Computed values

1. Ti3PtN (Pm-3m): r2SCAN calculated band gap 0.00 eV
2. Cd6S5Te (R3), at 6 gigapascals: M06-SX calculated band gap 2.19 eV
3. TiHg (Pmma): HSE06 calculated band gap 0.00 eV
4. SnO2 (C2/m): HSE06 calculated band gap 3.19 eV [measured: SnO2 (phase not stated): band gap = 3.6 eV (macroscopic bulk)]
5. SnSbSe (Pnna), at the lattice parameters of SnAsSe: B1WC calculated band gap 1.56 eV
6. ScNaTe2 (P-3m1): vdW-DF2 calculated band gap 0.83 eV [measured: ScNaTe2 (R-3m): band gap = 1.2 eV (powder, optical absorption)]
7. Cs2LiNF6 (Fm-3m), at 9 gigapascals: r2SCANh calculated band gap 3.91 eV
8. Ga7GeAs3S4 (R3m): HSE06 calculated band gap 0.99 eV
9. Ti4HfC4 (I4/m): HSE06 calculated band gap 0.00 eV
10. CuTa2Sb3 (P-4m2): SOGGA calculated band gap 0.00 eV
11. Hf5Te4 (I4/m): PBEsol calculated band gap 0.00 eV
12. ZnIn3AsSe4 (P1): an optimally tuned hybrid with spin-orbit coupling calculated band gap 1.86 eV
13. CaHgO2 (R-3m): HSE06 calculated band gap 3.90 eV
14. AlSiCN (P3m1): DD-r2SCANH calculated band gap 5.04 eV
15. Yb3Al5O12 garnet: HSE06 calculated band gap 5.05 eV
16. In4AlP4Sb (Imm2), at the lattice parameters of In4AlAs4Sb: HSE06 calculated band gap 0.60 eV